Simulation summary

crystal; symmetry; system; theory; remark; result; experimental value
CuVS3; Pnma; -; r2SCAN; -; "nearest-neighbour V–S distance 2.17 Å; nearest-neighbour Cu–S distance 2.23 Å"; -
Li3Y2NpTe6; C2/m; -; r2SCAN+rVV10; -; "atomization energy per atom 4.24 eV atom⁻¹; density 5.74 g cm⁻³; formation enthalpy with spin-orbit coupling -1.428 eV atom⁻¹"; -
AlSb; F-43m; -; PET-MAD-S 1.6+D3(BJ) (machine-learned potential); -; V/N 29.1 Å³/atom; volume = 28.86 Å³/atom (diffraction)
tin(II) oxide carbodiimide; Pccn; 119Sn Mössbauer resonance; r2SCAN; -; "Sn Mössbauer isomer shift with respect to CaSnO₃ or SnO₂ 3.00 mm/s; Sn Mössbauer ΔEQ 2.10 mm/s; EFG Vzz (Sn) -25.1 ×10²¹ V/m²; asymmetry parameter of the electric field gradient at Sn 0.24"; -
Ag₄Mg₅Sc; P4/mmm; -; r2SCAN; metallic, and in good metals electrons carry most of the heat; "Pugh ratio (K/G) 2.40; longitudinal sound velocity 4.39 km/s; shear sound velocity 2.27 km/s; mean acoustic wave velocity 2.54 km/s; ΘD 283 K; κ_min 0.69 W/mK"; -
PbCaSr₂Br₈; P2/m; -; r2SCAN+rVV10 shifted to the HSE06 gap; -; "refractive index n (λ → ∞) 1.85; high-frequency dielectric constant 3.42; real refractive index (589 nm) 1.90; birefringence Δn at long wavelengths 0.053; Δn at 589 nm 0.060; reciprocal dispersive power 24"; -
PdHgRbBr₅; C2/c; -; r2SCAN+rVV10; -; theoretical bandgap energy 0.86 eV; -
Ho5Ir3; P63/mcm; -; r2SCAN; -; "average atomic basin volume of holmium from Bader analysis 17.4 Å³; average atomic basin volume of iridium from Bader analysis 31.2 Å³"; -